Task: estimate the r2SCAN result for MgRh2Bi (space group I4/mmm).
Answer: formation energy relative to the convex hull 79 meV atom⁻¹, E_coh 4.03 eV per atom, DOS at the Fermi level 0.26 per eV per atom, band-structure Sommerfeld coefficient γ_band 2.48 mJ/(mol K²), mass per unit volume 10.85 g cm⁻³ and spin-orbit-corrected formation energy per atom -0.253 eV per atom

Q: What does r2SCAN give for MgAg4Sn (space group Cmmm)?
A: The formation energy relative to the convex hull is 34 meV atom⁻¹, the E_coh is 2.79 eV per atom, the DOS at the Fermi level is 0.26 per eV per atom, the band-structure Sommerfeld coefficient γ_band is 3.66 mJ/(mol K²), the mass per unit volume is 8.55 g cm⁻³ and the spin-orbit-corrected formation energy per atom is -0.053 eV per atom.

Task: estimate the PBEsol+DMFT result for a two-dimensional crystal of trigonal cobalt diselenide (CoSe2) (space group P3̄m1) (2 monolayers).
Answer: coefficient of the T-linear term in the electronic heat capacity 5.346 mJ/(mol K²)

Task: estimate the PET-OMat, harmonic, at constant volume, on a structure that the potential relaxed and DFT didn't result for orthorhombic IrCoTi₄ (space group Cmmm).
Answer: MLIP harmonic CV(298 K) 137.4 J/(mol K)

Q: What does r2SCAN give for orthorhombic Sn₃In₂Ba₃ (space group Cmcm)?
A: The formation energy relative to the convex hull is 43 meV atom⁻¹, the E_coh is 3.28 eV per atom, the DOS at the Fermi level is 0.23 per eV per atom, the band-structure Sommerfeld coefficient γ_band is 4.32 mJ/(mol K²), the mass per unit volume is 5.90 g cm⁻³ and the spin-orbit-corrected formation energy per atom is -0.699 eV per atom.

Task: estimate the r2SCAN result for tetragonal GaAg₂Ca₅ (space group I4/mcm).
Answer: formation energy relative to the convex hull 0.0 meV atom⁻¹, E_coh 2.69 eV per atom, DOS at the Fermi level 0.61 per eV per atom, band-structure Sommerfeld coefficient γ_band 11.60 mJ/(mol K²) and mass per unit volume 3.45 g cm⁻³

Q: What does r2SCAN give for SrRh2Cu4 (space group I4/mmm)?
A: The formation energy relative to the convex hull is 86 meV atom⁻¹, the E_coh is 4.08 eV per atom, the DOS at the Fermi level is 0.50 per eV per atom, the band-structure Sommerfeld coefficient γ_band is 8.26 mJ/(mol K²) and the mass per unit volume is 8.55 g cm⁻³.

Q: What does r2SCAN give for Mg3PdCu2In3 (space group P-62m)?
A: The formation energy relative to the convex hull is 65 meV atom⁻¹, the E_coh is 2.90 eV per atom, the DOS at the Fermi level is 0.32 per eV per atom, the band-structure Sommerfeld coefficient γ_band is 6.75 mJ/(mol K²) and the mass per unit volume is 6.61 g cm⁻³.

Q: What does PBEsol+DMFT give for Mn14FeGa (space group Amm2)?
A: The coefficient of the T-linear term in the electronic heat capacity is 112.66 mJ/(mol K²).

Task: estimate the r2SCAN result for cubic Ru₇Nb₄Ge₆ (space group Im3̄m).
Answer: formation energy relative to the convex hull 106 meV atom⁻¹, E_coh 5.81 eV per atom, DOS at the Fermi level 0.59 per eV per atom, band-structure Sommerfeld coefficient γ_band 23.8 mJ/(mol K²) and mass per unit volume 9.80 g cm⁻³

Task: estimate the r²SCAN+rVV10 result for tetragonal Bi₂Sc₂Ba₂P (space group I4/mmm).
Answer: formation energy relative to the convex hull 29 meV atom⁻¹, E_coh 4.29 eV per atom, DOS at the Fermi level 0.84 per eV per atom, band-structure Sommerfeld coefficient γ_band 13.79 mJ/(mol K²), mass per unit volume 6.04 g cm⁻³ and spin-orbit-corrected formation energy per atom -1.202 eV per atom

Task: estimate the r²SCAN+rVV10 result for TcCl3 (space group R-3m).
Answer: phonon contribution to the entropy (T = 50 K) 14.0 J/(mol K), phonon contribution to the entropy (T = 100 K) 39.2 J/(mol K), phonon contribution to the entropy (T = 200 K) 86.0 J/(mol K), phonon contribution to the entropy (T = 298 K) 120.4 J/(mol K), phonon contribution to the entropy (T = 600 K) 186.4 J/(mol K) and phonon contribution to the entropy (T = 1000 K) 236.4 J/(mol K)

Task: estimate the r2SCAN result for orthorhombic Co₄Y₃ (space group Immm).
Answer: formation energy relative to the convex hull 22 meV atom⁻¹, E_coh 4.57 eV per atom, DOS at the Fermi level 0.23 per eV per atom, band-structure Sommerfeld coefficient γ_band 3.85 mJ/(mol K²) and mass per unit volume 6.16 g cm⁻³

Task: estimate the r2SCAN result for beta-Ni₄Mo.
Answer: formation energy relative to the convex hull 6 meV atom⁻¹, E_coh 4.89 eV per atom, DOS at the Fermi level 1.06 per eV per atom, band-structure Sommerfeld coefficient γ_band 12.55 mJ/(mol K²) and mass per unit volume 9.70 g cm⁻³

Task: estimate the r2SCAN result for hexagonal PtHf₆Se₂ (space group P6̄2m).
Answer: formation energy relative to the convex hull 150 meV atom⁻¹, E_coh 6.19 eV per atom, DOS at the Fermi level 0.43 per eV per atom, band-structure Sommerfeld coefficient γ_band 9.00 mJ/(mol K²), mass per unit volume 13.5 g cm⁻³ and spin-orbit-corrected formation energy per atom -0.757 eV per atom

Task: estimate the r2SCAN result for tetragonal RuTi₂Zr (space group P4/mmm).
Answer: formation energy relative to the convex hull 63 meV atom⁻¹, E_coh 5.71 eV per atom, DOS at the Fermi level 0.88 per eV per atom, band-structure Sommerfeld coefficient γ_band 8.32 mJ/(mol K²) and mass per unit volume 6.99 g cm⁻³

Task: estimate the r2SCAN result for mawsonite (SnFe₂Cu₆S₈).
Answer: CV at 50 K 114 J/(mol K), CV at 100 K 231 J/(mol K), CV at 200 K 348 J/(mol K), CV at 298 K 386 J/(mol K), CV at 600 K 413 J/(mol K) and CV at 1000 K 420 J/(mol K)

Q: What does r2SCAN give for BaCu2Si2 (space group I4/mmm)?
A: The formation energy relative to the convex hull is 94 meV atom⁻¹, the E_coh is 4.09 eV per atom, the DOS at the Fermi level is 0.40 per eV per atom, the band-structure Sommerfeld coefficient γ_band is 4.70 mJ/(mol K²) and the mass per unit volume is 5.65 g cm⁻³.

Task: estimate the r²SCAN+rVV10 result for monoclinic SnO₂Se₂Cl₈ (space group C2/c).
Answer: phonon contribution to the entropy (T = 50 K) 81 J/(mol K), phonon contribution to the entropy (T = 100 K) 186 J/(mol K), phonon contribution to the entropy (T = 200 K) 343 J/(mol K), phonon contribution to the entropy (T = 298 K) 452 J/(mol K), phonon contribution to the entropy (T = 600 K) 664 J/(mol K) and phonon contribution to the entropy (T = 1000 K) 826 J/(mol K)

Q: What does PBEsol+DMFT give for B2 GaRu (space group Pm3̄m)?
A: The coefficient of the T-linear term in the electronic heat capacity is 5.318 mJ/(mol K²).

Task: estimate the r2SCAN result for tetragonal CuPd₁₄Cr (space group P4/mmm).
Answer: formation energy relative to the convex hull 5 meV atom⁻¹, E_coh 4.10 eV per atom, DOS at the Fermi level 1.34 per eV per atom, band-structure Sommerfeld coefficient γ_band 50.7 mJ/(mol K²) and mass per unit volume 11.35 g cm⁻³

Q: What does r2SCAN give for tetragonal Ta₅B₂As (space group I4/mcm)?
A: The formation energy relative to the convex hull is 0.0 meV atom⁻¹, the E_coh is 7.58 eV per atom, the DOS at the Fermi level is 0.20 per eV per atom, the band-structure Sommerfeld coefficient γ_band is 3.76 mJ/(mol K²), the mass per unit volume is 14.79 g cm⁻³ and the spin-orbit-corrected formation energy per atom is -0.710 eV per atom.

Task: estimate the r²SCAN+U result for monoclinic NbFeCa₂O₆ (space group P2₁/c).
Answer: phonon contribution to the entropy (T = 50 K) 7 J/(mol K), phonon contribution to the entropy (T = 100 K) 40 J/(mol K), phonon contribution to the entropy (T = 200 K) 122 J/(mol K), phonon contribution to the entropy (T = 298 K) 193 J/(mol K), phonon contribution to the entropy (T = 600 K) 346 J/(mol K) and phonon contribution to the entropy (T = 1000 K) 468 J/(mol K)

Q: What does r2SCAN give for tetragonal AlGaSb₂ (space group I4̄2d)?
A: The lowest ω_opt(Γ) (< 0 if imaginary) is 64.35 cm-1 and the constant-pressure heat capacity at 300 K is 93.20 J/(mol K).

Q: What does r2SCAN give for Bi3InO6 (space group R-3)?
A: The phonon contribution to the entropy (T = 50 K) is 40 J/(mol K), the phonon contribution to the entropy (T = 100 K) is 102 J/(mol K), the phonon contribution to the entropy (T = 200 K) is 208 J/(mol K), the phonon contribution to the entropy (T = 298 K) is 288 J/(mol K), the phonon contribution to the entropy (T = 600 K) is 448 J/(mol K) and the phonon contribution to the entropy (T = 1000 K) is 572 J/(mol K).

Task: estimate the r2SCAN result for orthorhombic Sn₃Zn₃Sc₂ (space group Pmmm).
Answer: formation energy relative to the convex hull 68 meV atom⁻¹, E_coh 3.10 eV per atom, DOS at the Fermi level 0.40 per eV per atom, band-structure Sommerfeld coefficient γ_band 7.60 mJ/(mol K²), mass per unit volume 6.77 g cm⁻³ and spin-orbit-corrected formation energy per atom -0.320 eV per atom

Q: What does r2SCAN give for Cr3Si-type Nb₃Sb?
A: The lowest ω_opt(Γ) (< 0 if imaginary) is 111.9 cm-1, the αV/3 (300 K) is 6.844 10⁻⁶/K, the Grüneisen coefficient at a temperature of 300 K is 1.732, the constant-pressure heat capacity at 300 K is 96.48 J/(mol K) and the entropy (298.15 K) is 126.88 J/(mol K).
In experiments on Nb0.75Sb0.25 (alloy, Pm-3n), the heat capacity is 24.45 J/(mol K) (300 K, heat-pulse calorimetry).

Q: What does PBEsol+DMFT give for hexagonal Ga₃Rh₂PtSc₃ (space group P6̄2m)?
A: The coefficient of the T-linear term in the electronic heat capacity is 13.761 mJ/(mol K²).

Task: estimate the r²SCAN, harmonic, at constant volume result for CuSb (space group P63/mmc).
Answer: r²SCAN-calculated harmonic lattice heat capacity Cv at 298 K 48.4 J/(mol K)

Task: estimate the r2SCAN result for hexagonal Cu₄NiLa (space group P6̄m2).
Answer: formation energy relative to the convex hull 0.0 meV atom⁻¹, E_coh 4.20 eV per atom, DOS at the Fermi level 0.47 per eV per atom, band-structure Sommerfeld coefficient γ_band 6.72 mJ/(mol K²) and mass per unit volume 8.29 g cm⁻³
Measurements on Cu4NiLa (Haucke compound, P6/mmm) find a Sommerfeld coefficient of 10.08 mJ/(mol K²) (polycrystal, low-temperature calorimetry).

Q: What does r²SCAN+rVV10, harmonic give for Li3Zn2Sn4 (space group P63/mmc)?
A: The maximum phonon frequency (r2SCAN) is 295 cm-1, the phonon entropy at 298 K calculated with r2SCAN is 316.8 J/(mol K), the frequency of the leading phonon instability in r²SCAN (negative, 0 if no mode is unstable) is 0 cm-1, the one-dimensional root-mean-square displacement of zinc at 0 K from dispersion-corrected r2SCAN is 0.0484 angstrom, the r2SCAN Zn-projected mean phonon frequency ⟨ω⟩ is 135 cm-1 and the zinc mean force constant ⟨F⟩ calculated with r2SCAN is 80 N/m.

Task: estimate the r2SCAN result for BaCa2Ga2 (space group I4/mmm).
Answer: formation energy relative to the convex hull 85 meV atom⁻¹, E_coh 2.73 eV per atom, DOS at the Fermi level 0.85 per eV per atom, band-structure Sommerfeld coefficient γ_band 10.00 mJ/(mol K²) and mass per unit volume 3.62 g cm⁻³